DFT results

- C15H7Cl2N4O2 [P21/c], external pressure of 2 GPa: r²SCAN+D3(BJ) (remark: without LO-TO splitting) highest optical phonon frequency at Γ 3283 cm^-1
- wurtzite cadmium telluride: r²SCAN volume 35.3 A^3/atom [lab value: CdTe (F-43m): volume = 34.01 Å³/atom (diffraction)]
- perovskite bismuth indate [Pna21], p-type conduction: HSE06 + spin-orbit coupling S at carrier concentration 1e+18 cm⁻³ and T = 600 K 819 uV/K, S at carrier concentration 1e+19 cm⁻³ and T = 600 K 620 uV/K, S at carrier concentration 1e+20 cm⁻³ and T = 600 K 422 uV/K, S at carrier concentration 1e+21 cm⁻³ and T = 600 K 223 uV/K
- MgRuGa2 [Cmcm]: r²SCAN mean Bader effective charge QB of Mg 1.58 e, mean Bader effective charge QB of Ru -1.41 e, mean Bader effective charge QB of Ga -0.09 e
- K2CaI4 [Pbam]: r²SCAN+rVV10 closest Ca–I contact distance 3.08 angstrom, closest K–I contact distance 3.45 angstrom
- Rb5Ni2O4 [P-1]: r²SCAN magnetic Curie temperature 12 K, mean-field transition temperature TMF 76 K, Curie-Weiss temperature θCW 66 K, magnon bandwidth W 44 meV, quadratic spin-wave dispersion coefficient 19 meV Å², exchange stiffness parameter 0.09 pJ/m
- Al4PAsSb2 [Cm]: MACE-MPA-0 (machine-learned potential) transverse acoustic velocity vT in polycrystalline form 2.785 km/s, elastic-constant Debye temperature TD 314.8 K
- Cu2Mn3O8 [C2/m], at 600 kelvin: r²SCAN+U cubic-to-harmonic force ratio in percent at classical thermal displacements 20, percentage share of four-phonon interactions in the scattering of heat-conducting phonons 9, coherence contribution to lattice thermal conductivity in percent 9
- ScMg2Si2 [P21/c]: PET-MAD, harmonic, on a structure that the potential relaxed and DFT didn't minimum optical mode frequency at Γ from a machine-learning force field (MLFF, imaginary modes negative) 19 cm^-1, maximum phonon frequency at Γ from a machine-learned interatomic potential (no NAC) 389 cm^-1, phonon ω_min over cell-doubling q (ML potential, < 0 if imaginary) 12 cm^-1, imaginary soft-mode frequency from an ML potential (most negative value, 0 if none) 0 cm^-1, highest phonon wavenumber calculated with a machine-learning force field 399 cm^-1, average phonon frequency from a machine-learning interatomic potential 240 cm^-1
- zirconium molybdate [C2/m], oxygen-site chlorine (ClO), site multiplicity 4, Wyckoff letter i, coordinates 0.39, 0, 0.63: HSE donor level (0/+1) above Ev 3.35 eV, donor level (0/+1) below Ec 1.08 eV, acceptor level (-1/0) above Ev 4.24 eV, acceptor level (-1/0) below Ec 0.19 eV
- Y2Zn3Ga5 [Ibam]: r²SCAN Im ε_inter at ħω = 0.5 eV 27, Im ε_inter at ħω = 0.75 eV 43, Im ε_inter at ħω = 1 eV 42, Im ε_inter at ħω = 1.25 eV 35, Im ε_inter at ħω = 1.5 eV 35, Im ε_inter at ħω = 2 eV 30
- CsMgVCl6 [C2]: r²SCAN+U+rVV10 shifted to the HSE06 gap zero-frequency electronic refractive index 1.67, electronic part of the relative permittivity (εel) 2.79, index of refraction at 589 nm 1.70, birefringence Δn at long wavelengths 0.011, birefringence at 589 nm 0.015, Abbe number (νd) 29